First-principles data

Formula	Symmetry	Functional	Cell volume per atom [A^3/atom]	experiment
orthorhombic ScTe2	Immm, no. 71	r²SCAN+rVV10	27.0	-
orthorhombic SrNiO2	Cmcm, no. 63	r²SCAN+U	13.8	volume = 14.34 Å³/atom (diffraction)